{"formula": "Ga2Al2As3Sb", "sg": "C2", "case": "P substituting for As (site 1 of 2), 1 in 12", "xc": "PET-OMat-S+D3(BJ) (machine-learned potential)", "substitutional energy [eV]": -0.25}
{"formula": "RuPbO3", "sg": "Imma", "case": "double counting: following, kelvin: 600", "xc": "PBEsol+DMFT at 600 K", "magnetic-ion contribution to the states at the poorer edge of the DMFT gap (0 if there is no gap or a wide band sets it) [%]": 0.0}
{"formula": "AlGaN2", "sg": "P3m1", "xc": "PBE+D3", "electron effective mass m* [m0]": 0.23}
{"formula": "Al2MoV3N2", "sg": "P3m1", "xc": "GGA-PBE", "DOS within ~0.2 eV of EF [states/eV per atom]": 0.710}
{"formula": "Hf2NbN3", "sg": "P-3m1", "xc": "GGA-PBEsol", "V/N [A^3/atom]": 11.1}
{"formula": "Li4H3F", "sg": "P3m1", "xc": "r²SCAN", "optical dielectric constant": 2.65, "min. optical phonon freq. (Γ point) [cm-1]": 142, "maximum zone-center phonon frequency with LO-TO splitting [cm-1]": 1164, "mean infrared-active phonon frequency [cm-1]": 486}
{"formula": "LaIr3B2", "sg": "P6/mmm", "xc": "PBEsol with the coupling to phonons", "linear specific heat coefficient [mJ/(mol K²)]": 7.80}
{"formula": "LiBeP", "sg": "P63mc", "xc": "GGA-PBEsol", "V/N [A^3/atom]": 11.8, "experimental value": "LiBeP (P4/nmm): volume = 13.15 Å³/atom (diffraction)"}
{"formula": "diyttrium carbide (Y2C)", "sg": "R-3m", "case": "(0001) in-plane biaxial strain of +1.5%", "xc": "LDA", "DOS within ~0.2 eV of EF [states/eV per atom]": 0.976, "mean Fermi speed [10⁵ m/s]": 2.137, "total energy per atom referenced to zero strain [meV per atom]": 6.251, "average in-plane stress (tensile positive) [GPa]": 2.795}
{"formula": "TaTlNa2Te4", "sg": "I-42m", "xc": "r²SCAN+rVV10", "crystallographic density Dx [g/cm3]": 5.96, "atomisation energy per atom [eV/atom]": 3.49}
{"formula": "Ba2CoMnO6", "sg": "Pmma", "xc": "r²SCAN+U", "net magnetic moment μ [Bohr magnetons per atom]": 0.00}
{"formula": "ThRh", "sg": "Cmcm", "xc": "r²SCAN", "crystallographic density Dx [g/cm3]": 11.99, "atomisation energy per atom [eV/atom]": 6.69, "electronic DOS g(EF) [per eV per atom]": 0.58}
{"formula": "FeSc3C4", "sg": "Immm", "xc": "r²SCAN", "largest site-resolved magnetic moment [Bohr magnetons]": 2.26, "magnetization [T]": 0.06, "absolute DOS spin polarization at EF [%]": 4, "energy of the lowest non-ferromagnetic order relative to the ferromagnetic state [meV per magnetic atom]": -42}
{"formula": "CoFe3ScLu", "sg": "P2_13", "xc": "r²SCAN", "largest site-resolved magnetic moment [Bohr magnetons]": 2.60, "magnetization [T]": 0.88, "absolute DOS spin polarization at EF [%]": 21, "energy of the lowest non-ferromagnetic order relative to the ferromagnetic state [meV per magnetic atom]": 233}
{"formula": "TaNaN2", "sg": "R-3m", "xc": "SCAN", "calculated min. direct gap [eV]": 2.156}
{"formula": "CdNa2Cl4", "sg": "Imma", "xc": "r²SCAN", "net magnetic moment μ [Bohr magnetons per atom]": 0.00}
{"formula": "Al4Ir3Rh", "sg": "P4/mmm", "xc": "GGA-PBEsol", "electron-phonon resistivity at 300 K [μΩ cm]": 4.9}
{"formula": "potassium metaphosphate (KPO3)", "sg": "P2_1/c", "case": "gap: G0W0", "xc": "the Bethe-Salpeter equation (on r²SCAN's bands)", "energy of the first bright exciton relative to the lowest singlet exciton [meV]": 70, "energy of the first non-dark singlet exciton relative to the lowest singlet [meV]": 70}
{"formula": "Zr4Nb2C3N3", "sg": "P3m1", "xc": "WC", "DOS within ~0.4 eV of EF [states/eV per atom]": 0.298}
{"formula": "TiFeLiO4", "sg": "Imma", "xc": "r²SCAN+U", "E_f [eV/atom]": -2.51}
{"formula": "beta-brass (ZnCu)", "xc": "optB88-vdW", "DOS within ~0.2 eV of EF [states/eV per atom]": 0.251, "mean Fermi speed [10⁵ m/s]": 13.04}
{"formula": "AlCuTi2", "sg": "P3m1", "xc": "GGA-PBEsol", "K0 [GPa]": 118}
{"formula": "Pt4Be3", "sg": "I4/mmm", "xc": "r²SCAN", "E_f [eV/atom]": -0.72}
{"formula": "Ca2BiO4", "sg": "Pbam", "xc": "PET-MAD, harmonic (on a structure that the potential relaxed and DFT didn't)", "lowest zone-center optical phonon frequency (MLIP, imaginary shown as negative) [cm-1]": 71, "highest Γ-point phonon frequency without LO-TO splitting (machine-learning potential) [cm-1]": 486, "lowest cell-doubling zone-boundary phonon frequency (MLIP, imaginary modes shown as negative) [cm-1]": -431, "most negative phonon frequency (MLIP, 0 if no imaginary modes) [cm-1]": -431, "upper limit of the phonon spectrum predicted by an ML potential [cm-1]": 500}
{"formula": "Al2NP", "sg": "P3m1", "case": "Ga_Al (3-fold site), 1 of 18 replaced", "xc": "LDA", "substitutional energy [eV]": 1.28}
{"formula": "B11 TiAg", "sg": "P4/nmm", "xc": "GGA-PBEsol", "electron-phonon resistivity at 300 K [μΩ cm]": 10.0}
{"formula": "NbTaC2", "sg": "P4/mmm", "xc": "GGA-PBEsol", "bulk resistivity × MFP, directional mean [10⁻¹⁶ Ω m²]": 7.161, "basal-plane resistivity scaling figure of merit (ρ0λ) [10⁻¹⁶ Ω m²]": 7.204, "(ρλ)_c [10⁻¹⁶ Ω m²]": 7.078, "VRH Poisson's ratio": 0.207, "vL (polycrystal) [km s⁻¹]": 7.637, "S-wave velocity of the polycrystalline material [km s⁻¹]": 4.642}
{"formula": "wolframite-type scandium tantalate", "xc": "r²SCAN+rVV10", "remark": "without LO-TO splitting", "ω_max(Γ) [cm-1]": 837}
{"formula": "TiO2", "sg": "I-42d", "case": "on the lattice of SnO2", "xc": "GGA-PBEsol", "static k value": 6.9, "experimental value": "unstrained TiO2 (phase not stated): static permittivity = 90 (ceramic, at 1 MHz)"}
{"formula": "alpha-lithium aluminum oxide", "case": "(11-20) in-plane biaxial strain of +1.6%", "xc": "GGA-PBEsol", "remark": "doubtful", "orientationally averaged effective hole mass (harmonic average) [m0]": 1.702}
{"formula": "Zn2SSe", "sg": "P3m1", "case": "(0001) in-plane biaxial strain of -0.8%", "xc": "GGA-PBEsol", "Hill-averaged shear modulus GH [GPa]": 30.70, "Hill-averaged Young's modulus [GPa]": 81.04, "elastic stiffness constant C11 [GPa]": 118.7, "elastic stiffness constant C12 [GPa]": 58.19, "elastic stiffness constant C13 [GPa]": 44.90}
{"formula": "Y2CeO4Cl2", "sg": "I4/mmm", "case": "temperature: 300", "xc": "GGA-PBEsol", "largest eigenvalue of the κl tensor at 300 K (Peierls–Boltzmann equation, DFT-PBEsol) [W/(m K)]": 7.33, "lowest directional lattice thermal conductivity at 300 K (PBEsol) [W/(m K)]": 1.45, "PBEsol lattice thermal conductivity anisotropy κ_max/κ_min at 300 K": 5.0, "PBEsol-BTE mean phonon thermal conductivity at 300 K neglecting phonon-isotope scattering [W/(m K)]": 5.40, "phonon ⟨Γ/ω⟩ at 300 K (PBEsol, BTE) [%]": 2.2, "phonon mean free path at 50% cumulative lattice thermal conductivity at 300 K (BTE, PBEsol) [nm]": 9.4}